Experiment gives Al6C3N2 (R-3m) at ambient pressure a = 3.248 Å and a density of 3.04 g/cm³. Calculations on Al6C3N2 (space group R-3m) (at 6 GPa) with DFT (r2SCAN) yield a lattice constant a of 3.219 Å, a lattice constant c of 39.80 Å, a density of 3.151 g/cm³, a mean distance to the nearest neighbour of 1.881 Å, a shortest distance from Al to its first shell of neighbours of 1.802 Å and a longest distance from Al to its first shell of neighbours of 1.983 Å.
Calculations on Pt4AuZn10 (space group C2/m) with DFT (r2SCAN) yield a lattice constant a of 7.277 Å, a lattice constant b of 4.202 Å and a lattice constant c of 17.19 Å.
Measurements on GeSe (Pnma) find a = 10.818, b = 3.833, c = 4.388 Å (powder XRD, on the paper's own axes). Calculations on α-GeSe (space group Pnma) with optB86b-vdW yield a lattice constant a of 10.928 Å, a lattice constant b of 3.877 Å and a lattice constant c of 4.392 Å.
When SnSe2 (P-3m1) is measured, a = 3.811, c = 6.137 Å (powder X-ray diffraction). With r²SCAN+D4, we obtain for 1T-SnSe2 (space group P-3m1) a lattice constant a of 3.829 Å and a lattice constant c of 6.284 Å.
In experiments on Mn2Mo3O8 (P63mc), a = 5.795 Å (Zn2Mo3O8 type, hexagonal). Calculations on iseite (Mn2Mo3O8) with DFT-PBEsol yield a lattice constant a of 5.759 Å and a lattice constant c of 10.083 Å.
Calculations on tetragonal CaFeSb2 (space group P4/nmm) (under an applied pressure of 3 GPa) with DFT-PBEsol yield a lattice constant a of 4.221 Å, a lattice constant c of 9.658 Å, a density of 6.550 g/cm³, a mean distance to the nearest neighbour of 2.790 Å, a shortest distance from Ca to its first shell of neighbours of 3.159 Å and a longest distance from Ca to its first shell of neighbours of 3.227 Å.
When CsSnCl3 (Pm-3m) is measured, a = 5.589 Å (powder XRD). Calculations on cubic CsSnCl3 (space group Pm-3m) with revPBE yield a lattice constant a of 5.728 Å.
Calculations on Ge_As in monoclinic Sr2Ru2As2N (space group C2/m) (on 1 of 8 sublattice sites) with DFT (r2SCAN) yield a lattice constant a of 11.50 Å, a lattice constant b of 4.011 Å, a lattice constant c of 7.236 Å, a mean distance from the doped site to its 3 nearest neighbours of 2.460 Å and a change in volume per atom of 0.088 %.
With DFT (r2SCAN), we obtain for PdCu4Sb (space group F-43m) a lattice constant a of 6.917 Å, a density of 9.683 g/cm³ and a mean distance to the nearest neighbour of 2.579 Å.